First-principles data

[r2SCAN meta-GGA] AgPd2F11 in Ibam: r2SCAN Eg w/o SOC = 0.24 eV
[r2SCAN meta-GGA] rhombohedral sodium ruthenium hydride (Na₄RuH₆) in R3̄c: r2SCAN Eg w/o SOC = 2.40 eV
[r2SCAN meta-GGA] triclinic rubidium lead oxide (Rb₂Pb₄O₇) in P1̄: r2SCAN Eg w/o SOC = 1.36 eV
[r2SCAN meta-GGA] orthorhombic barium gallium antimonide (Ba₃GaSb₃) in Pnma: r2SCAN Eg w/o SOC = 0.60 eV
[r2SCAN meta-GGA] monoclinic C₉H₁₃NO₂S in P2₁: r2SCAN Eg w/o SOC = 4.26 eV
[r2SCAN meta-GGA] monoclinic Ag(NH₃)Br in P2₁/m: r2SCAN Eg w/o SOC = 2.72 eV
[r2SCAN meta-GGA] monoclinic MgBr₂·6H₂O in C2/m: r2SCAN Eg w/o SOC = 4.91 eV
[r2SCAN meta-GGA] Ag3AsO4 in C2/c: r2SCAN Eg w/o SOC = 0.37 eV; vs lab value: Ag3AsO4 (P-43n): band gap 1.55 eV (powder, diffuse reflectance)